| compound | symmetry | system | functional | result | observed |
|---|---|---|---|---|---|
| SrMn2As2 | I4/mmm | - | the RPA on the volume (on r2SCAN's orbitals) | volume in the random-phase approximation 21.95 Å³/atom | - |
| orthorhombic LaYO3 | - | - | r2SCAN meta-GGA | self-trapping energy of the hole polaron 0.53 eV; STH level depth 1.94 eV | - |
| 3R-CuCrO2 | - | - | RPBE | formation energy per atom -1.32 eV/atom | formation enthalpy -670.8 kJ/mol (delafossite 3R, powder, 298 K, third-law analysis of literature emf data with measured heat capacity) |
| FeS6F2 | P-1 | (011)-oriented surface, terminated by S over S and F, from the bulk band edges | HSE06 hybrid DFT | surface ionization potential (IP) 5.74 eV | - |